First-principles data

LaYB2O6 (space group P-1), site: Y by PBEsol ΔSCF, scaled to measurement => estimated energy of the first Ce³⁺ 4f–5d absorption band 3.41 eV